{"formula": "ordered HfS1.5Se0.5", "sg": "Cm", "xc": "rVV10", "electron effective mass [m_e]": 0.85}
{"formula": "Fm-3m Ca(100) on Fd-3m MgRh2O4(100)", "xc": "r2SCAN+rVV10", "shortest distance across [Å]": 2.08, "interface dipole [eV]": -2.64}
{"formula": "Mg2Cu contact to AlGaN2(0001)", "xc": "r2SCAN with HSE06 band edges", "remark": "this method failed its lab check", "electron barrier [eV]": 1.40, "hole barrier [eV]": 2.78}
{"formula": "Tl3AgTe2", "sg": "P21/c", "xc": "r2SCAN+rVV10", "energy above hull [meV/atom]": 0.0, "cohesive energy [eV/atom]": 2.83, "density [g/cm³]": 8.84, "formation energy with spin-orbit coupling [eV/atom]": -0.241, "experimental value": "formation enthalpy -147.3 kJ/mol, or -0.2544 eV/atom (298 K, EMF)"}
{"formula": "Nb3V4Fe2", "sg": "P-1", "xc": "r²SCAN", "electrons per atom (filled shells, Nb 4d)": 4.3, "band centre from the Fermi level (filled shells, Nb 4d) [eV]": -2.02, "electrons per atom (filled shells, V 3d)": 4.0, "band centre from the Fermi level (filled shells, V 3d) [eV]": -1.77, "electrons per atom (filled shells, Fe 3d)": 6.8, "band centre from the Fermi level (filled shells, Fe 3d) [eV]": -2.48}
{"formula": "BaZn2Bi2", "sg": "P-3m1", "xc": "BEEF-vdW", "density of states within about 0.2 eV of the Fermi level [states/eV per atom]": 0.122, "elastic constant C11 [GPa]": 54.73, "elastic constant C12 [GPa]": 17.79, "elastic constant C13 [GPa]": 19.60, "elastic constant C33 [GPa]": 49.96, "elastic constant C44 [GPa]": -4.21}
{"formula": "B20 CoSi", "sg": "P213", "xc": "PBEsol", "magnetic moment [μB/atom]": 0.0}
{"formula": "Cs2CuF8", "sg": "C2/m", "xc": "r²SCAN", "nearest neighbours (F–F) [Å]": 1.40, "nearest neighbours (Cu–F) [Å]": 1.78, "nearest neighbours (Cs–F) [Å]": 3.06}
{"formula": "MgSe2(100) on an InGaSb2(001) [zincblende (100)] substrate", "xc": "r2SCAN+rVV10", "work of separation [J/m²]": 0.64, "shortest distance across [Å]": 2.58, "interface dipole [eV]": 0.12}
{"formula": "Sc6Al2C", "sg": "Fm-3m", "xc": "r²SCAN", "colour CIELAB (L*)": 74, "colour CIELAB (a*)": 5, "colour CIELAB (b*)": 1, "colour CIELAB (C*)": 5}
{"formula": "Ti2Rh3Zn", "sg": "P-3m1", "xc": "r²SCAN", "nearest neighbours (Ti–Rh) [Å]": 2.53, "nearest neighbours (Rh–Zn) [Å]": 2.63}
{"formula": "LaCu0.75Rh0.25Ge2", "sg": "Cmcm", "case": "random alloy", "xc": "r²SCAN", "mean nearest neighbour distances (Cu–Ge) [Å]": 2.47, "mean nearest neighbour distances (Rh–Ge) [Å]": 2.47}
{"formula": "Bi2TiO5", "sg": "Cmc21", "xc": "PBE0", "volume [Å³/atom]": 16}
{"formula": "BiIn2CrS6", "sg": "P21/m", "xc": "r2SCAN+rVV10", "mean Bader basin volume (Bi) [Å³]": 22.5, "mean Bader basin volume (In) [Å³]": 15.1, "mean Bader basin volume (Cr) [Å³]": 12.2, "mean Bader basin volume (S) [Å³]": 27.8}
{"formula": "Li2SrPaCl8", "sg": "Cmmm", "xc": "HSE06", "calculated least direct gap [eV]": 3.29}
{"formula": "C12H13CuN3O6", "sg": "P-1", "xc": "r2SCAN+rVV10", "electrons per atom (filled shells, C 2p)": 2.7, "band centre from the valence band top (filled shells, C 2p) [eV]": -5.43, "electrons per atom (filled shells, O 2p)": 4.7, "band centre from the valence band top (filled shells, O 2p) [eV]": -4.45}